DFT results

compound & space group & system & theory & remark & result & lab value \\
\hline
RuZnSr$_2$O$_6$ & P2$_1$/c & - & r2SCAN & - & fractional change in magnetic moment per fractional change in volume 0.06; bulk modulus 148 GPa & - \\
InScMnS$_3$ & Cmcm & - & r2SCAN & - & mean atomic volume 22.1 Å3/atom & - \\
BaCuSn2Ge & I4mm & - & LAK & - & density of states within about 0.4 eV of the Fermi energy 0.230 states/eV per atom & - \\
VSbO$_2$F$_6$ & P$\bar{1}$ & - & r2SCAN+rVV10 & - & E$_{form}$ -2.55 eV/atom & - \\
NdZnAsO & P4/nmm & at 600 K & r2SCAN & - & lattice thermal conductivity κ$_L$ 3.0 W/m·K; lattice thermal conductivity κ$_{pure}$ of isotopically pure material 3.0 W/m·K; lattice thermal conductivity of a polycrystal with 100 nm grains 2.4 W/m·K; lattice thermal diffusivity 1.4 mm²/s; volumetric specific heat at constant volume 2.18 MJ/(m³ K); anharmonic phonon line width in % of frequency (heat-capacity-weighted average) 4.3 & - \\
TiN contact to Ge(001) & - & - & r2SCAN & - & interface energy 1.83 J/m² & - \\
YMoN3 & Pmc21 & at 600 K & r2SCAN & - & lattice thermal conductivity along the a axis 4.0 W/m·K; lattice contribution to the b-axis thermal conductivity 3.4 W/m·K; κ$_L$,c 2.8 W/m·K & - \\
GaAl$_3$PAsSb$_2$ & Amm2 & - & PBEsol+D3(BJ)-ATM & - & E$_{form}$ -0.17 eV/atom & - \\
AgRh$_4$Mg$_5$ & P4/mmm & - & r2SCAN & - & density of states at the Fermi level 0.38 per eV per atom & - \\
AlMg$_2$Sr & Cmcm & - & r2SCAN & - & EFG V$_{zz}$ (Sr) 4.67 ×10²¹ V/m²; quadrupole asymmetry parameter for strontium 0.68; magnitude of the Sr quadrupole coupling constant 34.4 MHz; highest-frequency Sr NQR line 5.52 MHz; EFG V$_{zz}$ (Mg) 0.57 ×10²¹ V/m²; quadrupole asymmetry parameter for magnesium 0.29 & - \\
Bi$_{14}$O$_{36}$Se$_5$ & C2 & - & HSE06 & - & theoretical energy gap 3.86 eV & - \\
AgAl2 & Pmmn & - & r2SCAN & - & Ag–Al nearest-neighbor distance 2.75 angstrom; shortest Al–Al bond length 2.77 angstrom & - \\
SnAu$_3$Mg$_2$La$_3$ & Amm2 & - & r2SCAN & - & EFG V$_{zz}$ (Mg) -0.41 ×10²¹ V/m²; quadrupole asymmetry parameter for magnesium 0.58; magnitude of the Mg quadrupole coupling constant 1.98 MHz; highest-frequency Mg NQR line 0.563 MHz; EFG V$_{zz}$ (Sn) 12.7 ×10²¹ V/m²; quadrupole asymmetry parameter for tin 0.21 & - \\
Ni (nickel) & - & +0.75% uniaxial strain along [111] & PBEsol & - & mean atomic volume 10.4 Å3/atom & unstrained Ni (Fm-3m): volume = 10.94 Å³/atom (293 K, diffraction) \\
SiC & P3m1 & Re substituting for Si (site 1 of 5), 1 in 20 & LDA & - & theoretical widest gap in the density of states around E$_F$ 1.115 eV; theoretical HOMO-LUMO energy gap ΔE$_{HL}$ 0.000 eV & undoped SiC (6H, P63mc): band gap = 3.0 eV (indirect) \\
CuPt2S4 & P2/m & Br on S's site, site 2m at 0.25 0 0.76 & HSE06 & - & donor level (+/0) above E$_v$ 0.85 eV; donor level (+/0) below E$_c$ 0.05 eV & - \\
W$_5$Ti$_7$ & Cmmm & -1.5% biaxial strain in the (001) plane & r2SCAN & - & density of states within about 0.4 eV of the Fermi energy 1.302 states/eV per atom; strain energy E$_s$ 6.745 meV/atom; average of the two in-plane principal stresses (tension taken as positive) -4.136 GPa & - \\
SnSc$_2$ & P6$_3$/mmc & - & r2SCAN & - & density of states within about 0.2 eV of the Fermi energy 1.424 states/eV per atom & - \\
melt-quenched amorphous Si$_{0.55}$Mg$_{0.4}$Y$_{0.05}$O$_{1.575}$ & - & - & r2SCAN+rVV10 & a learned potential made the glass & mass density (ρ) 2.858 g/cm3; Young's modulus of elasticity 91.437 GPa; mean coordination of the cations 4.408; average bond length 1.847 angstrom; energy of formation ΔE$_f$ -3.027 eV/atom & - \\
CdZr$_2$O & P6$_3$/mmc & - & r2SCAN & - & mean atomic volume 17.4 Å3/atom & - \\
Tm$_4$O$_7$BCl & P2$_1$/c & vacant Cl site (Va$_{Cl}$) & r2SCAN with HSE06 band edges & further charges may be stable & zero-phonon transition energy for hole capture by the q = 0 defect 4.78 eV; lattice relaxation energy for hole capture by the 0 charge state 1.01 eV; mean energy of the phonons coupled to hole capture by a centre of charge 0 48 meV; Huang–Rhys factor S (lower bound, hole capture, q = 0) 21.1; ΔE$_b$ (classical, nonradiative hole capture, q = 0) 3.51 eV; luminescence band maximum for radiative capture of a hole by the defect with charge 0 3.77 eV & - \\
Au$_4$BaGe$_2$ & C2/m & - & r2SCAN & - & shear modulus μ 20.4 GPa; Young's modulus of elasticity 55.9 GPa; lateral contraction ratio ν 0.37; calculated density 11.2 g/cm3; bulk modulus 71.2 GPa; universal elastic anisotropy index 3.4 & - \\
Mg$_2$OSe & Pmmn & - & r2SCAN & - & energy above the convex hull 71 meV/atom; E$_{coh}$ per atom 4.35 eV/atom; calculated density 3.95 g/cm3 & - \\
Al$_2$Fe$_3$Nb & C2/m & - & r2SCAN & - & stiffness coefficient c$_{46}$ 34.9 GPa & - \\